wurtzite aluminum antimonide (space group P63mc, hexagonal), Sb_{i}
functional: r2SCAN+rVV10 with HSE06 band edges
zero phonon line (hole capture at charge -1): 0.85 eV
relaxation energy (hole capture at charge -1): 0.15 eV
mean phonon energy (hole capture at charge -1): 23 meV
lower bound on the Huang Rhys factor (hole capture at charge -1): 6.6
classical barrier to nonradiative capture (hole capture at charge -1): 0.79 eV
emission peak if radiative (hole capture at charge -1): 0.70 eV

Ca4As2N (space group I4/mmm)
functional: r²SCAN
energy of formation: -1.2 eV per atom

orthorhombic TiSi(110)/cubic LuNiSb(110) junction
functional: r2SCAN+rVV10
shortest distance across: 2.36 Å
interface dipole: 0.382 eV

AgAu5Zn3Ga6 (space group C2/m), far pair
functional: PET-OMat-S (machine-learned potential)
interaction energy of the pair (negative for attraction): -0.020 eV

cubic neodymium nitride (NdN) (space group Fm-3m, cubic), p-type transport
functional: r2SCAN+SOC
remark: The undoped crystal's own electrons and holes change the coefficient by 10 μV/K or more up to 10¹⁹ per cm³ at 300 K, up to 10²⁰ at 600 K and up to 10²⁰ at 900 K, and the second set's often at heavier doping and lower temperature too. Those values, of which some even have their sign reversed, hang on the gap, and on giving electrons and holes the same relaxation time. r2SCAN usually makes a gap too narrow. In the DFT code and without spin-orbit coupling, HSE06 gives these bands a gap of 0.58 eV
highest power factor over relaxation time (300 K): 31 ×10¹⁰ W/(m K² s)
highest power factor over relaxation time (600 K): 98 ×10¹⁰ W/(m K² s)
highest power factor over relaxation time (900 K): 170 ×10¹⁰ W/(m K² s)

cubic SnBa6O8 (space group Fm-3m, cubic), (001) in-plane biaxial strain of -3%
functional: rigid-ion Morse (force field)
volume: 20 Å³ per atom

cubic AlNiTm4 (space group F-43m, cubic)
functional: Meep, on r2SCAN
wire-grid extinction ratio at 365 nm: 24.5 dB
wire-grid transmittance at 365 nm: 67 %

cubic PbHgCa2 (space group Fm-3m, cubic), lattice fixed to that of Ca2HgGe
functional: TPSS
density of states within about 0.2 eV of the Fermi level: 0.229 states/eV per atom
mean Fermi velocity: 5.089 10⁵ m/s

cubic ZnZr7 (space group Fm-3m, cubic)
functional: r²SCAN
states at the Fermi level per eV per atom of its element (Zr 4d): 1.45
states at the Fermi level per eV per atom of its element (Zn 3d): 0.016

tetragonal Pb2BeMgP4 (space group I-4, tetragonal)
functional: HSE06
energy of formation: -0.1 eV per atom

orthorhombic NiLaLi (space group Pnma, orthorhombic)
functional: r²SCAN
bulk modulus: 42 GPa

LaMgCu2Zn2 (space group P-3m1)
functional: r²SCAN
unscreened plasma energy of free electrons: 4.61 eV
least unscreened plasma energy over polarisations: 3.07 eV
lowest plasmon: 11.63 eV
plasmonic quality −ε1/ε2 at 633 nm: 0.59
sunlight absorbed by an opaque piece: 33 %
daylight through a 10 nm film: 33 %

hexagonal Hf5Ge3(10-10)/hexagonal WSe2(0001) interface
functional: r2SCAN+rVV10 with HSE06 band edges
remark: this method failed a lab check: a barrier's change between two metals on one substrate
electron barrier: 0.49 eV
hole barrier: 0.92 eV

(0 0 1) orthorhombic Cu2MgSr2 surface (space group Immm, orthorhombic)
functional: r2SCAN+rVV10
surface energy: 0.7 J/m²

tetragonal In4Zr3Li (space group P4/mmm, tetragonal)
functional: r²SCAN
mean Bader basin volume (Li): 3.5 Å³
mean Bader basin volume (Zr): 18.6 Å³
mean Bader basin volume (In): 27.1 Å³

(1 0 0) triclinic iridium ditelluride surface, film thickness 9.1 Å
functional: optB88-vdW
density of states within about 0.2 eV of the Fermi level: 0.451 states/eV per atom

monoclinic PdSe2O5 (space group C2/c, monoclinic), Cu_{i}
functional: r2SCAN+rVV10 with HSE06 band edges
remark: further charges may be stable
transition level above valence band (+1/0): 2.01 eV
transition level below conduction band (+1/0): 0.85 eV

orthorhombic dithorium oxide phosphate (Th2O(PO4)2) (space group Cmce, orthorhombic)
functional: r²SCAN
electrons per atom (filled shells, Th 6d): 1.3
band centre from the valence band top (filled shells, Th 6d): -2.97 eV
electrons per atom (filled shells, Th 5f): 0.6
band centre from the valence band top (filled shells, Th 5f): -1.68 eV
electrons per atom (filled shells, P 3p): 1.0
band centre from the valence band top (filled shells, P 3p): -4.85 eV

MgZn3S4 (space group P-43m)
functional: HSE06
calculated band gap: 3.6 eV
measured: Zn0.75Mg0.25S (alloy, P63mc): band gap 3.95 eV (film, 300 K, optical transmission)

rhombohedral Ni3Mg2Ge (space group R-3m, rhombohedral)
functional: r²SCAN
volume: 13 Å³ per atom

Cs2KTlBi2 (space group Ibam)
functional: r2SCAN+rVV10
energy of formation: -0.5 eV per atom

half-Heusler TiRhSb (space group F-43m)
functional: GW (G0W0@r2SCAN)
calculated band gap: 1.2 eV

amorphous Ge9Se81S10
functional: r2SCAN+rVV10
remark: a learned potential made the glass
harmonic heat capacity (100 K): 0.233 J/(g K)
harmonic heat capacity (150 K): 0.276 J/(g K)
harmonic heat capacity (200 K): 0.299 J/(g K)
harmonic heat capacity (250 K): 0.312 J/(g K)
harmonic heat capacity (300 K): 0.319 J/(g K)
harmonic heat capacity (400 K): 0.327 J/(g K)

monoclinic SnPd2BaSb (space group P21/m, monoclinic)
functional: r²SCAN
electrons per atom (filled shells, Sn 5p): 2.9
band centre from the Fermi level (filled shells, Sn 5p): -2.64 eV
electrons per atom (filled shells, Sb 5s): 1.7
band centre from the Fermi level (filled shells, Sb 5s): -9.58 eV
electrons per atom (filled shells, Sb 5p): 3.8
band centre from the Fermi level (filled shells, Sb 5p): -2.96 eV

SrMn(PO4)2 (space group C2/m)
functional: r2SCAN+SOC
magnetic anisotropy constant: 0.048 MJ/m³
magnetic anisotropy energy: 0.044 meV per magnetic atom

DyAlO3 (space group Pnma), electrons
functional: HSE06
Seebeck coefficient at 600 K (doping 1e+18 per cm³): -681 μV/K
Seebeck coefficient at 600 K (doping 1e+19 per cm³): -483 μV/K
Seebeck coefficient at 600 K (doping 1e+20 per cm³): -286 μV/K
Seebeck coefficient at 600 K (doping 1e+21 per cm³): -106 μV/K

cubic Ir6TiHf (space group Fm-3m, cubic)
functional: PBEsol+DMFT
largest lasting moment of a d shell in the paramagnet: 0.000 μB
largest instantaneous moment of a d shell: 1.562 μB
mass enhancement of the quasiparticles: 1.008

La2IrSi2 (space group C2/m)
functional: r²SCAN
volume: 23 Å³ per atom

tetragonal Al5As4Sb (space group I-4, tetragonal)
functional: GFN1-xTB (tight binding)
lowest optical phonon at the zone centre (negative if imaginary): 65.00 cm⁻¹

orthorhombic Fe6ZrYB4 (space group Pmmm, orthorhombic)
functional: r²SCAN
mean Bader basin volume (Y): 13.1 Å³
mean Bader basin volume (Zr): 12.8 Å³
mean Bader basin volume (Fe): 11.4 Å³
mean Bader basin volume (B): 9.7 Å³

FrCuZrSe3 (space group Cmcm)
functional: r2SCAN+rVV10
calculated least direct gap: 0.48 eV
calculated band gap with spin-orbit coupling: 0.45 eV
calculated least direct gap with spin-orbit coupling: 0.45 eV

Ta2WMo8 (space group C2/m), (001) surface, 20.5 Å film
functional: r²SCAN
mean distance to the nearest neighbour: 2.680 Å
distance between the film's outermost nuclei: 19.49 Å
shortest distance between two atoms: 2.501 Å